DFT results

Within HSE, Ga6Ca5O14 (space group Cmc2_1, No. 36) is found to have a theoretical bandgap energy of 4.91 eV.

Within PBEsol0, Pb3Nb2O8 (space group R-3m) is found to have a theoretical bandgap energy of 4.77 eV. As measured, Pb3Nb2O8 (phase not stated) has a band gap of 2.72 eV.

ordered Sn0.25Ge0.75S (space group Pm, No. 6) was studied in GW (G0W0@r²SCAN), where its theoretical bandgap energy equals 1.67 eV. When Sn0.25Ge0.75S (Pnma) is measured, the band gap is 1.4 eV (nanostructure, diffuse reflectance).

Within HSE, NiSr2Br6 (space group P2_1/c, No. 14) is found to have a theoretical bandgap energy of 3.71 eV.

Within HSE, TmLiCs2Br6 (space group Fm-3m, No. 225) (remark: 4f levels left out) is found to have a theoretical bandgap energy of 5.51 eV.

Cd5GeBr12 (space group C2/m, No. 12) was studied in HSE, where its theoretical bandgap energy equals 3.38 eV.

Within r²SCAN, CuCaSrS3 (space group Cmcm, No. 63) is found to have a theoretical bandgap energy of 0.00 eV.

spinel CdLu2S4 was studied in HSE, where its theoretical bandgap energy equals 2.15 eV. Measurements on it find a band gap of 2.5 eV (powder, 300 K, optical).

Within HSE, Sr2BN2F (space group Pnma) is found to have a theoretical bandgap energy of 3.74 eV.

CrCoNiO4 (space group P4_122, No. 91) was studied in HSE, where its theoretical bandgap energy equals 1.67 eV.

Within HSE, ZnAu4Ca (space group Cmcm, No. 63) is found to have a theoretical bandgap energy of 0.00 eV.

Within PBEsol0, ordered In0.5Al0.5P0.25Sb0.75 (space group P-4m2, No. 115) is found to have a theoretical bandgap energy of 1.69 eV.

AuCu2Ag5 (space group Amm2, No. 38) was studied in r²SCAN, where its theoretical bandgap energy equals 0.00 eV.

CoAlSi (space group P21/m) (at 9 GPa) was studied in LDA, where its theoretical bandgap energy equals 0.00 eV.

Within HSE, ordered In0.2Al0.8P0.2Sb0.8 (space group R3m, No. 160) (at the lattice parameters of GaAl4PSb4) is found to have a theoretical bandgap energy of 0.38 eV.

CsNaHg2F8 (space group P-1) was studied in HSE, where its theoretical bandgap energy equals 2.26 eV.